Calculations on ZrFe<sub>2</sub>Cu (P-4m2, no. 115) with r²SCAN (remark: the magnetic order is undecided) yield a site magnetic moment (max.) of 3.11 μ_B, a μ_0M_s of 0.80 T, a spin polarization ratio at the Fermi energy (absolute value) of 9 % and an energy of the lowest non-ferromagnetic order relative to the ferromagnetic state of 1 meV per magnetic atom. Calculations on the Pt<sub>3</sub>In/AlGaAs<sub>2</sub> (110) metal-semiconductor junction with r2SCAN with HSE06 band edges (remark: this method failed its lab check) yield an n-type barrier height of 0.87 eV and a p-type barrier height of 0.87 eV. Calculations on a hydrogen interstitial defect (H<sub>i</sub>) in Ca<sub>3</sub>Ga<sub>2</sub>P<sub>4</sub> (C2/c, no. 15) with the study of a defect in DD-RSH-CAM (with r2SCAN+rVV10's lattice and size correction) yield a donor ionisation energy E<sub>C</sub> − E<sub>D</sub> calculated with DD-RSH-CAM of 1.21 eV, a defect acceptor level above the VBM (DD-RSH-CAM) of 0.64 eV, a DD-RSH-CAM depth of the defect's deepest level from the nearer band edge of 0.64 eV and a DD-RSH-CAM formation energy of H_i⁺ at the VBM referenced to H<sub>2</sub> gas of 0.80 eV. Calculations on La<sub>2</sub>RuIr<sub>3</sub>Ge<sub>4</sub> (P-4m2, no. 115) with r²SCAN yield a Fermi-level DOS projected onto La 5d orbitals (per eV per La atom) of 0.59, a Fermi-level DOS projected onto La 4f orbitals (per eV per La atom) of 0.081, a Fermi-level DOS projected onto Ru 4d orbitals (per eV per Ru atom) of 0.46, a Fermi-level DOS projected onto Ir 5d orbitals (per eV per Ir atom) of 0.40, a Fermi-level DOS projected onto Ge 4s orbitals (per eV per Ge atom) of 0.037 and a Fermi-level DOS projected onto Ge 4p orbitals (per eV per Ge atom) of 0.33. Calculations on Ba<sub>2</sub>PdO<sub>3</sub> (Immm, no. 71) with HSE yield a calculated E<sub>g</sub>^dir of 2.15 eV and a calculated band gap including spin-orbit coupling of 1.69 eV. Calculations on nickel phosphorus triselenide (C2/m, no. 12) (+2.4% biaxial strain in the (001) plane) with r2SCAN+rVV10 (remark: not the ground state) yield a maximum local spin moment of 1.383 μ_B, a strain energy per atom of 11.81 meV/atom and a ⟨σ<sub>∥</sub>⟩ (tension positive) of 3.509 GPa. Calculations on In<sub>3</sub>Ga<sub>2</sub>Bi<sub>2</sub> (C2/m, no. 12) with r2SCAN+rVV10 yield an imaginary part of the interband dielectric function at 0.5 eV of 90, an imaginary part of the interband dielectric function at 0.75 eV of 72, an imaginary part of the interband dielectric function at 1 eV of 69, an imaginary part of the interband dielectric function at 1.25 eV of 55, an imaginary part of the interband dielectric function at 1.5 eV of 49 and an imaginary part of the interband dielectric function at 2 eV of 30. Calculations on rock-salt cadmium oxide with GGA-PBEsol yield a mean atomic volume of 13.0 Å3/atom. In the lab, CdO (Fm-3m) shows a volume of 12.95 Å³/atom (diffraction). Calculations on Lu2Ru3Pt (R-3m) (on the lattice of La2Ru3Pt) with GGA-PBEsol yield a minimum optical phonon frequency ω<sub>min</sub> at the Γ point (imaginary modes negative) of 38.98 1/cm. Calculations on UNb<sub>3</sub>O<sub>10</sub> (Fddd, no. 70) with HSE yield a calculated E<sub>g</sub>^dir of 2.26 eV. With r²SCAN, we obtain for Ta<sub>2</sub>Ir<sub>2</sub>GaSb (I-42d, no. 122) a gallium 4p occupation number per atom of 2.5, a centre of gravity of the occupied Ga 4p states with respect to the top of the valence band of -2.52 eV, an antimony 5s occupation number per atom of 1.5, a centre of gravity of the occupied Sb 5s states with respect to the top of the valence band of -10.46 eV, an antimony 5p occupation number per atom of 3.5 and a centre of gravity of the occupied Sb 5p states with respect to the top of the valence band of -4.08 eV. With r2SCAN with hybrid band edges, we obtain for the Sm<sub>0.9</sub>Al<sub>0.1</sub>O<sub>1.5</sub>/GaN interface (remark: a learned potential made the glass; 4f levels left out) a ΔE<sub>v</sub> (barrier for holes) of 0.838 eV. Calculations on ordered WSe<sub>0.75</sub>S<sub>0.25</sub>Te (Cm, no. 8) with PET-OMAD-S+D3(BJ) (machine-learned potential) yield a mean atomic volume of 21.0 Å3/atom. With r²SCAN, we obtain for the 2p core orbital of aluminum in CsCl-type ScAl (reference: aluminium, in space group 225) an E<sub>B</sub> referred to the Fermi level of 72.27 eV, a core-level shift of -0.43 eV, an initial-state contribution to the core-level shift of -0.44 eV and a BE shift due to core-hole screening of 0.02 eV. Calculations on BaCaSn<sub>3</sub> (P4<sub>2</sub>/mmc, no. 131) with r²SCAN yield a reflectance at a wavelength of 450 nm of 48 %, a reflectance at a wavelength of 550 nm of 50 %, a reflectance at a wavelength of 633 nm of 49 % and a reflectance at a wavelength of 650 nm of 50 %. With r2SCAN+U, we obtain for Na4NiRhO6 (C2) a hole effective mass at 5° from the a axis of 3.4 m0, an effective hole mass parallel to b of 8.5 m0 and a hole effective mass m<sub>h</sub>* at 5° from the (001) normal of 9.7 m0. With r2SCAN+rVV10, we obtain for BaSr<sub>5</sub>Te<sub>6</sub> (C2/m, no. 12) (at 600 K) a median phonon mean free path for heat conduction of 15 nm, a κ-weighted median phonon speed of 1.7 km/s and a median heat-carrier lifetime of 7.8 ps. With r²SCAN, we obtain for Ca2Pd3Ga4Ge (P-4m2) an unscreened Drude plasma energy of 4.99 eV, a lowest unscreened intraband plasma energy over electric-field directions of 2.90 eV, a lowest plasmon excitation energy of 13.06 eV, a plasmonic quality factor −ε<sub>1</sub>/ε<sub>2</sub> at 633 nm of 0.65, a solar-weighted absorptance of an optically thick sample of 31 % and a visible light transmittance of a 10 nm film of 31 %. Calculations on CsK<sub>2</sub>Tl<sub>3</sub>I<sub>6</sub> (C2/m, no. 12) with r2SCAN+rVV10 yield a shortest Tl–I bond length of 3.41 angstrom, a shortest K–I bond length of 3.49 angstrom and a shortest Cs–I bond length of 3.69 angstrom. With r²SCAN, we obtain for WCrIr6 (P4/mmm) a μ_0M_s of 0.22 T and a spin polarization ratio at the Fermi level of 46 %. With r2SCAN with spin–orbit coupling, we obtain for Ba<sub>2</sub>P<sub>7</sub>Cl (P2<sub>1</sub>/m, no. 11) a Seebeck coefficient α at 900 K without doping of 100 uV/K. Calculations on YMg<sub>2</sub>Si<sub>2</sub> (P4/mmm, no. 123) with r²SCAN yield an average imaginary part of the interband relative permittivity (800–2500 nm) of 22. Calculations on YAsO<sub>3</sub> (R3m, no. 160) with r²SCAN yield a refractive index for light polarized perpendicular to the c axis of 1.823 and a refractive index for polarisation parallel to the c-axis of 1.743. With r²SCAN, we obtain for LaYGa<sub>4</sub> (P6/mmm, no. 191) a shear modulus of 60.5 GPa, a Young's modulus (Y) of 144 GPa, a transverse contraction ratio of 0.19, a theoretical density of 6.28 g/cc, an inverse volume compressibility of 75.8 GPa and a universal anisotropy index (5G_V/G<sub>R</sub> + K<sub>V</sub>/K<sub>R</sub> − 6) of 0.12. Calculations on Ba<sub>2</sub>SrRuO<sub>6</sub> (I4/m, no. 87) with r²SCAN (remark: not the ground state) yield a cell length a of 5.977 angstrom, a lattice constant c of 8.687 angstrom, a theoretical density of 5.986 g/cc, an average nearest-neighbor distance of 2.135 angstrom, a minimum distance from Ru to its nearest neighbors of 1.906 angstrom and a longest Ru–X distance (X = first-shell neighbor) of 1.944 angstrom. Calculations on a (0001)-oriented surface of ScInSe<sub>2</sub> (R-3m, no. 166) with the study of adsorption in HSE06+D4 (starting from r2SCAN+rVV10's structures) yield a hydrogen adsorption energy E<sub>ads</sub> at the HSE06-D4 level of 1.24 eV. Calculations on electron carriers in Zn<sub>3</sub>GeF<sub>8</sub> (Cm, no. 8) with r2SCAN with spin–orbit coupling yield a thermoelectric power (TEP) at 600 K with doping of 1e+18 per cubic centimetre of -679 uV/K, a thermoelectric power (TEP) at 600 K with doping of 1e+19 per cubic centimetre of -481 uV/K, a thermoelectric power (TEP) at 600 K with doping of 1e+20 per cubic centimetre of -288 uV/K and a thermoelectric power (TEP) at 600 K with doping of 1e+21 per cubic centimetre of -106 uV/K. With HSEsol, we obtain for HfTeSe (C2/m, no. 12) a calculated bandgap energy of 0.29 eV. With r²SCAN, we obtain for Sr<sub>6</sub>(BP<sub>4</sub>O<sub>16</sub>)(PO<sub>4</sub>) (I-4c2, no. 120) a V<sub>zz</sub>(B) of -0.017 ×10²¹ V/m², an EFG asymmetry parameter η at the B site of 0.00, a B quadrupolar coupling magnitude of 0.017 MHz and a highest B NQR frequency of 0.008 MHz. With r²SCAN, we obtain for B2 TaRu (Pm-3m, no. 221) a magnetic moment on the tantalum atom of 0.05 μ_B and a magnetic moment on the ruthenium atom of 0.51 μ_B. Calculations on melt-quenched amorphous Sb<sub>40</sub>Se<sub>34</sub>Te<sub>26</sub> with r2SCAN+rVV10 (remark: a learned potential made the glass) yield a harmonic specific heat at 500 K of 0.227 kJ/(kg K) and a harmonic specific heat at 600 K of 0.228 kJ/(kg K). With r2SCAN+U shifted to the HSE06 gap, we obtain for CsNiRhF<sub>6</sub> (P312, no. 149) a n(0) of 1.52, an ion-clamped dielectric constant of 2.32, a refractive index n (λ = 589 nm) of 1.54, an optical anisotropy Δn in the long-wavelength limit of 0.028, a birefringence Δn at 589 nm of 0.030 and an Abbe no. of 56.